Computed values

Within HSE06 hybrid DFT, SnSr5Se6 (No. 12) is found to have a calculated band-gap energy of 2.69 eV. Within r2SCAN+SOC, Zn3Al (Cmmm) is found to have a calculated band-gap energy of 0.00 eV. Ge3P4 (P-43m) was studied in DFT (PBEsol), where its calculated band-gap energy equals 0.00 eV. TaNbC2 (P-6m2) was studied in HSE06 hybrid DFT, where its calculated band-gap energy equals 0.00 eV. Within HSE06 hybrid DFT, CrCs2I2Cl2 (No. 64) is found to have a calculated band-gap energy of 3.32 eV. Cs2SeI4 (No. 139) was studied in HSE06 hybrid DFT, where its calculated band-gap energy equals 2.39 eV. VSe (No. 194) (+2% (0001) biaxial strain, out-of-plane dimension fixed) was studied in PBEsol+DMFT (remark: not the ground state), where its calculated band-gap energy equals 0.71 eV. HgS2O7 (No. 14) was studied in HSE06 hybrid DFT, where its calculated band-gap energy equals 4.62 eV. Cs2YbFeC6N6 (No. 225) was studied in r2SCAN meta-GGA, where its calculated band-gap energy equals 0.97 eV. Within HISS, Be2RbF5 (No. 5) is found to have a calculated band-gap energy of 10.50 eV. TiZr2S2Se4 (No. 156) (biaxially strained by +2% in the (0001) plane) was studied in r2SCAN+D3(BJ), where its calculated band-gap energy equals 0.37 eV. Within TM, Y3CdN (No. 221) is found to have a calculated band-gap energy of 0.00 eV. Within HSE06 hybrid DFT, FeCo4La3Sr2O15 (No. 160) is found to have a calculated band-gap energy of 0.00 eV. Within HSE06 hybrid DFT, CsHgBrI2 (P21/m) is found to have a calculated band-gap energy of 3.12 eV. Within HSE06 hybrid DFT, HfRb2S3 (No. 63) is found to have a calculated band-gap energy of 2.83 eV. PuPaO6 (No. 87) was studied in HSE06 hybrid DFT, where its calculated band-gap energy equals 2.61 eV. BiYO3 (No. 164) (2/2 SL) was studied in HSE06 hybrid DFT, where its calculated band-gap energy equals 3.21 eV. Measurements on BiYO3 (defective fluorite-type cubic, Fm-3m) find a smallest direct gap of 3.6 eV (film, spectroscopic ellipsometry and optical transmission). Within HSE06 hybrid DFT, CdIn2F4 (No. 139) (biaxially strained by +2.4% in the (001) plane) is found to have a calculated band-gap energy of 1.32 eV. ordered GaAs0.25Sb0.75 (No. 115) was studied in DFT-LDA, where its calculated band-gap energy equals 0.00 eV. Measurements on GaAs0.25Sb0.75 (alloy, F-43m) find a band gap of 0.68 eV (polycrystal, 300 K, optical). Pt8DyP2 (No. 12) was studied in r2SCAN meta-GGA (remark: 4f levels left out), where its calculated band-gap energy equals 0.00 eV. body-centered cubic Ag3PO4 was studied in r2SCANh, where its calculated band-gap energy equals 1.47 eV. Within HSE06 hybrid DFT, ordered Hg0.25Zn0.75S0.75Te0.25 (No. 160) (+1.6% (0001) biaxial strain, out-of-plane dimension fixed) is found to have a calculated band-gap energy of 0.00 eV. GaTl2Ge2Si2BO12 (No. 80) was studied in HSE06 hybrid DFT, where its calculated band-gap energy equals 5.59 eV. TiHfO (No. 13) (2/2 SL) was studied in r2SCAN meta-GGA, where its calculated band-gap energy equals 0.00 eV.